{"compound": "KSbP2S6", "space_group": "No. 4", "method": "r2SCAN", "computed direct band gap [eV]": 2.55, "computed fundamental gap including spin–orbit effects [eV]": 2.49, "expt.": "optical gap = 2.9 eV (give or take 0.1, at room temperature, by diffuse reflectance, on a powder), band gap = 2.9 eV (powder, 295 K, UV-vis diffuse reflectance)"}
{"compound": "Cs2CuCl4 (cesium tetrachlorocuprate)", "space_group": "No. 62", "method": "BLYP", "formation energy per atom [eV/atom]": -1.5}
{"compound": "CdSeO3 (cadmium selenite)", "space_group": "No. 62", "system": "calculated at 300 K", "method": "r2SCAN", "median mean free path Λ of thermal energy carriers [nm]": 16, "v_median of heat-carrying phonons [km s⁻¹]": 2.1, "median phonon scattering time for heat-carrying modes [ps]": 7.5}
{"compound": "chalcopyrite AgTlTe2 (100)", "method": "r²SCAN+rVV10", "surface energy γ [J m-2]": 0.3}
{"compound": "glassy Hf26.1Sc6.2Zr2.1O65.6", "method": "r²SCAN with HSE06's shift", "remark": "a learned potential made the glass", "computed E_g (Tauc) [eV]": 5.271, "index of refraction at 633 nm": 2.112}
{"compound": "GaPt2Sc2", "space_group": "No. 15", "method": "r2SCAN", "scandium 3d density of states at the Fermi energy per eV per scandium atom": 0.75, "platinum 5d density of states at the Fermi energy per eV per platinum atom": 0.16, "gallium 4s density of states at the Fermi energy per eV per gallium atom": 0.023, "gallium 4p density of states at the Fermi energy per eV per gallium atom": 0.54}
{"compound": "Tl3MnSb2Te6", "space_group": "C2/m", "method": "HSE06", "computed bandgap [eV]": 0.0}
{"compound": "Al6C3N2", "space_group": "No. 166", "system": "Se_C center (6-fold site), 1/12 substitution", "method": "r²SCAN+D4", "remark": "doubtful", "net magnetic moment of the simulation cell (spin only) [Bohr magnetons]": 0.444, "highest spin moment of any atom [Bohr magnetons]": 0.019}
{"compound": "SrMg3SnN4", "space_group": "I41/a", "method": "r2SCAN", "principal EFG component V_zz at the Sr site [×10²¹ V/m²]": 2.29, "EFG asymmetry (Sr)": 0.28, "magnitude of e²qQ/h at the Sr site [MHz]": 16.9, "highest pure quadrupole resonance frequency of strontium [MHz]": 2.80, "principal EFG component V_zz at the Sn site [×10²¹ V/m²]": 9.52, "EFG asymmetry (Sn)": 0.57}
{"compound": "Sr4N2S", "space_group": "No. 63", "method": "HSE06", "electronic contribution to the dielectric constant": 5.40, "index of refraction (n)": 2.32, "birefringence Δn": 0.078, "optical reflectivity at photon energies below E_g": 0.159, "electronic polarizability volume [Å³ per formula unit]": 23.1}
{"compound": "InCrO3", "space_group": "R-3", "method": "r²SCAN+SOC", "orbital moment per Cr atom (M ∥ c) [Bohr magnetons]": -0.028, "Cr orbital moment for magnetization along the a axis [Bohr magnetons]": -0.026}
{"compound": "BeCdSn2As4", "space_group": "I-4", "method": "r²SCAN+SOC", "remark": "The undoped crystal's own electrons and holes change the coefficient by 10 μV/K or more up to 10¹⁸ per cm³ at 600 K and up to 10¹⁹ at 900 K, and the second set's often at heavier doping and lower temperature too. Those values, of which some even have their sign reversed, hang on the gap, and on giving electrons and holes the same relaxation time. r2SCAN usually makes a gap too narrow. HSE06 gives these bands a gap of 0.77 eV", "300 K thermoelectric power (TEP) without doping [uV/K]": -484, "600 K thermoelectric power (TEP) without doping [uV/K]": -248, "900 K thermoelectric power (TEP) without doping [uV/K]": -149}
{"compound": "Rh4Fe3Sc", "space_group": "No. 123", "method": "r²SCAN+SOC", "orbital moment per Sc atom (M ∥ c) [Bohr magnetons]": -0.002, "Sc orbital moment for magnetization along the a axis [Bohr magnetons]": -0.003}
{"compound": "NaLaSn2O6", "space_group": "R3", "system": "on the lattice of NaLaTi2O6", "method": "MS1", "computed smallest valence-to-conduction band gap at the same k-point [eV]": 4.027}
{"compound": "Ra2FeHP4O14", "space_group": "No. 1", "method": "r²SCAN+U", "magnitude of m_s(Fe) with SOC [Bohr magnetons]": 4.07}
{"compound": "scheelite-type yttrium orthovanadate", "system": "N_O center", "method": "r²SCAN with HSE06 band edges", "remark": "further charges may be stable", "(0/-) charge transition level above the VBM [eV]": 2.12, "(0/-) charge transition level below the CBM [eV]": 2.28}
{"compound": "low-temperature Ru2Ge3", "system": "In_Ge center, Wyckoff 8d, x = 0.13, y = 0.4, z = 0.4, optimal growth conditions for forming this defect", "method": "r²SCAN with HSE06 band edges", "defect formation energy with E_F halfway between the VBM and CBM [eV]": 0.37}
{"compound": "anti-Th3P4-type Y4Sb3", "method": "r²SCAN+rVV10", "single-axis rms displacement u_rms (Y, 298 K) [Å]": 0.092, "single-axis rms displacement u_rms (Sb, 298 K) [Å]": 0.088}
{"compound": "Zr2CP", "space_group": "No. 166", "method": "PBEsol", "computed bandgap [eV]": 0.0}
{"compound": "YSc5N6", "space_group": "No. 47", "method": "PBEsol", "compression modulus [GPa]": 203}
{"compound": "La5B4N9", "space_group": "Pbcm", "method": "r2SCAN", "mean on-site force constant Φ_ii of La [N/m]": 168, "mean on-site force constant Φ_ii of B [N/m]": 498, "mean on-site force constant Φ_ii of N [N/m]": 301}
{"compound": "F-43m NiMnSb(111) on R-3m KDyS2(0001)", "method": "r²SCAN+rVV10", "remark": "this method failed a lab check: work of separation", "ideal work of separation (W_sep) [J m-2]": 0.33}
{"compound": "beta-Zn2V2O7", "space_group": "C2/m", "system": "-4.5% biaxial strain in the (001) plane", "method": "HSEsol", "computed bandgap [eV]": 3.6}
{"compound": "ordered Sc0.5Al0.5N", "space_group": "No. 33", "method": "HSE06", "formation energy per atom [eV/atom]": -1.6}
{"compound": "Ga2S2Te", "space_group": "No. 109", "system": "+1% strain along [100], no Poisson relaxation", "method": "r2SCAN", "E_strain [meV per atom]": 0.419, "uniaxial stress (tension positive) [GPa]": 0.650}
{"compound": "Y10RuCd3", "space_group": "P63/mmc", "method": "r2SCAN", "yttrium 4d density of states at the Fermi energy per eV per yttrium atom": 0.75, "ruthenium 4d density of states at the Fermi energy per eV per ruthenium atom": 0.20, "cadmium 4d density of states at the Fermi energy per eV per cadmium atom": 0.013}
{"compound": "AgNiF3", "space_group": "Cmcm", "system": "(130) surface, ending in Ag over F, from the bulk band edges", "method": "r²SCAN+U", "surface ionization potential [eV]": 6.2}
{"compound": "Bi2SrO6 (10-12)", "space_group": "No. 162", "method": "r²SCAN+rVV10", "surface energy γ [J m-2]": 1.2}
{"compound": "CePb2K3Se6", "space_group": "No. 12", "method": "r²SCAN+rVV10", "electron occupation of the 4f subshell per cerium atom": 1.0, "centre of gravity of the occupied Ce 4f states with respect to the Fermi energy [eV]": -0.83, "electron occupation of the 4p subshell per selenium atom": 4.7, "centre of gravity of the occupied Se 4p states with respect to the Fermi energy [eV]": -1.56}
{"compound": "rock-salt calcium oxide", "system": "O_i center", "method": "HSE06", "(+/0) charge transition level above the VBM [eV]": 0.18, "(+/0) charge transition level below the CBM [eV]": 5.13, "(0/2-) charge transition level above the VBM [eV]": 3.61, "(0/2-) charge transition level below the CBM [eV]": 1.71}
{"compound": "VHfMg2O6", "space_group": "No. 1", "method": "r²SCAN+U", "hole mass m_h at 5 degrees from [10−1] [m_e]": 2.6, "m_h* (16° from b) [m_e]": 15, "hole mass m_h at 16 degrees from [1−11] [m_e]": 43}
{"compound": "amorphous Ge34Te53Se13", "method": "r²SCAN+rVV10", "remark": "a learned potential made the glass; this method failed its lab check; its conductivities tend to be low", "κ_AF(100 K) [W/(m·K)]": 0.131, "κ_AF(150 K) [W/(m·K)]": 0.136, "κ_AF(200 K) [W/(m·K)]": 0.138, "κ_AF(250 K) [W/(m·K)]": 0.139, "κ_AF(400 K) [W/(m·K)]": 0.140, "κ_AF(500 K) [W/(m·K)]": 0.141}